compound & symmetry & case & functional & remark & result & experimental value \\
\hline
VO2 & Pmma & V 2p3/2 core level & r2SCAN+U & - & BE relative to the VBM 515.71 eV & - \\
rhombohedral Sr3Rh2O6 & R-3c & for T = 300 K & r2SCAN & - & phonon thermal conductivity in the a direction inside one 100 nm grain 2.8 W m⁻¹ K⁻¹; b-axis lattice thermal conductivity of a single 100 nm grain 2.8 W m⁻¹ K⁻¹; lattice contribution to the thermal conductivity along c within one grain of size 100 nm 5.6 W m⁻¹ K⁻¹ & - \\
rhombohedral Bi2Te3 & R-3m & - & r2SCAN & - & isotropic shear modulus 13.2 GPa; polycrystalline elastic modulus E 32.3 GPa; isotropic Poisson's ratio 0.228; C11 61.5 GPa; C12 15.9 GPa; C13 10.1 GPa & shear modulus 18 GPa (polycrystal, 300 K, resonant ultrasound), Young's modulus 47 GPa (polycrystal, 300 K, resonant ultrasound), C11 68.47 GPa (single crystal, 300 K), C12 21.77 GPa (single crystal, 300 K), C13 27.04 GPa (single crystal, 300 K, sound velocity) \\
Fe3O2(BO3) & P2/m & - & HSE06 & - & computed minimum direct band gap 1.07 eV & - \\
orthorhombic Ba2Ir2In & Immm & - & r2SCAN & - & Ba 5d partial density of states at the Fermi level per eV per Ba atom 0.30; Ir 5d partial density of states at the Fermi level per eV per Ir atom 0.45; In 5s partial density of states at the Fermi level per eV per In atom 0.019; In 5p partial density of states at the Fermi level per eV per In atom 0.43 & - \\
Gd3Al5O12 & Ia-3d & - & HSE06 & - & computed minimum direct band gap 5.99 eV & optical gap 5.87 eV (garnet, UV/vis absorption) \\
CsAlSi & P-6m2 & - & optB88-vdW & - & average volume per atom 33 Å^3/atom & - \\
GeIn2S4 & C2/m & - & mTASK & doubtful & directionally averaged hole effective mass (harmonic mean) 0.441 m₀ & - \\
orthorhombic Ba5Ge2Te2 & Cmce & - & r2SCAN & - & D_calc 5.15 g/cc; energy relative to the most stable decomposition products -11 meV/atom; cohesive energy (E_coh) 3.83 eV/atom & - \\
cubic Cr2Ir & Fd-3m & under biaxial strain of +0.5% in the (001) plane & PET-OMAD-S (machine-learned potential) & - & E_strained − E_unstrained 0.755 meV/atom; direction-averaged in-plane stress σ_ip (positive for tension) 2.061 GPa & - \\
film of P-3m1 TiS2 (0001) on P6_3/mmc WSe2 (0001), lattice match 2 & - & - & r2SCAN+rVV10 with HSE06 band edges & - & valence-band offset (TiS2 minus WSe2) -0.0752 eV; conduction-band offset (TiS2 minus WSe2) -0.876 eV & - \\
TlCoUSe3 & Cmcm & - & r2SCAN+rVV10 shifted to the HSE06 gap & - & index of refraction for a-polarized light (589 nm) 3.49; n (E ∥ b, λ = 589 nm) 3.03; n_c(589 nm) 3.87 & - \\
monoclinic SrFeF4 & C2/c & - & r2SCAN+U & - & average volume per atom 14 Å^3/atom & - \\
hexagonal PrNi5Sn & P6_3/mmc & - & r2SCAN & - & Pr 5d partial density of states at the Fermi level per eV per Pr atom 0.30; Ni 3d partial density of states at the Fermi level per eV per Ni atom 0.67; Sn 5s partial density of states at the Fermi level per eV per Sn atom 0.057; Sn 5p partial density of states at the Fermi level per eV per Sn atom 0.39 & - \\
YRu2Sb & Fm-3m & - & r2SCAN & - & bulk elastic modulus 171 GPa & - \\
monoclinic Li4PtRhO6 & C2 & - & r2SCAN & - & mean atoms-in-molecules (AIM) basin volume for Li 2.9 Å^3; mean atoms-in-molecules (AIM) basin volume for Pt 12.1 Å^3; mean atoms-in-molecules (AIM) basin volume for Rh 10.7 Å^3; mean atoms-in-molecules (AIM) basin volume for O 12.4 Å^3 & - \\
monoclinic Pt8InAl2 & C2/m & - & r2SCAN & - & modulus of the aluminum nuclear quadrupole coupling e²Qq/h 5.39 MHz; Al NQR frequency ν_NQR (highest line) 1.52 MHz & - \\
Ir(111) on Al-ended Ti2AlC(0001) (211 MAX structure) & - & - & r2SCAN+rVV10 & - & interfacial separation 1.96 Å & - \\
tetragonal Hf4TiN4 & I4/m & neutral V_N defect, nitrogen-rich environment & r2SCAN & - & defect formation energy without geometry optimisation 3.94 eV; change in net magnetic moment -1.3 μ_B & - \\
La3AgO6 & P2/m & - & r2SCAN & - & elastic constant C46 -6.7 GPa & - \\
orthorhombic Li2MnGeO4 & Pmn2_1 & - & r2SCAN+U & - & Neel temperature 7.0 K; T_MF 13 K; Curie–Weiss θ -19 K; total magnon bandwidth W_mag 1.6 meV; maximum spin-wave velocity 0.96 km s⁻¹ & - \\
orthorhombic Sr2PdO3 & Immm & holes & r2SCAN+SOC & The undoped crystal's own electrons and holes change the coefficient by 10 μV/K or more up to 10¹⁹ per cm³ at 600 K and up to 10²⁰ at 900 K, and the second set's often at heavier doping and lower temperature too. Those values, of which some even have their sign reversed, hang on the gap, and on giving electrons and holes the same relaxation time. r2SCAN usually makes a gap too narrow. HSE06 gives these bands a gap of 2.03 eV & absolute Seebeck coefficient S(T = 600 K) at doping level N = 1e+18 cm⁻³ -218 uV/K; absolute Seebeck coefficient S(T = 600 K) at doping level N = 1e+19 cm⁻³ 417 uV/K; absolute Seebeck coefficient S(T = 600 K) at doping level N = 1e+20 cm⁻³ 390 uV/K; absolute Seebeck coefficient S(T = 600 K) at doping level N = 1e+21 cm⁻³ 195 uV/K & - \\
a-Ta0.8Al0.12Nb0.08O2.38 & - & - & r2SCAN+rVV10 & a learned potential made the glass & material density 6.87 g/cc & - \\
monoclinic FrAuSiS3 & C2/m & - & r2SCAN+rVV10 & without LO-TO splitting & highest Γ-point phonon frequency 579 cm⁻¹ & - \\
film of Pm-3m CsPbCl3 (110) on R-3m SrCN2 (01-12) & - & - & r2SCAN+rVV10 with HSE06 band edges & - & valence-band offset (CsPbCl3 minus SrCN2) 1.39 eV & - \\
orthorhombic KTl2RuCl6 & Pmmn & - & r2SCAN+rVV10 & - & mean atoms-in-molecules (AIM) basin volume for K 21.0 Å^3; mean atoms-in-molecules (AIM) basin volume for Tl 33.0 Å^3; mean atoms-in-molecules (AIM) basin volume for Ru 13.2 Å^3; mean atoms-in-molecules (AIM) basin volume for Cl 29.3 Å^3 & - \\
tetragonal La3RuTe2 & I4/mmm & - & r2SCAN+rVV10 & - & optical dielectric constant (real part, 633 nm) 10; imaginary part of the dielectric function at 633 nm 4.4 & - \\
cubic Co4AlSe8 & F-43m & - & r2SCAN & - & mean atoms-in-molecules (AIM) basin volume for Co 10.4 Å^3; mean atoms-in-molecules (AIM) basin volume for Al 6.8 Å^3; mean atoms-in-molecules (AIM) basin volume for Se 25.7 Å^3 & - \\
rhombohedral GdBe3As3 & R-3 & - & r2SCAN & - & average volume per atom 18 Å^3/atom & - \\
(11-20)-oriented hexagonal ScAuGa surface & P6_3/mmc & 8.8 Å slab & PBEsol & - & density of states within about 0.2 eV of the Fermi energy 0.731 states/eV per atom & - \\
(0 0 1)-oriented orthorhombic Gd2Ir3Al9 surface & Cmcm & Gd2Al3 termination above 2 Al and, on the other side, 2 Al termination above Al & r2SCAN & - & mean specific surface energy 1.77 J/m2; mean surface stress (f_xx + f_yy)/2 (tension positive) 1.7 N/m & - \\
trigonal CsSrDyCl6 & P312 & - & r2SCAN+rVV10 & - & m* of holes parallel to the (001) plane 14 m₀; c-axis hole effective mass 7.9 m₀ & - \\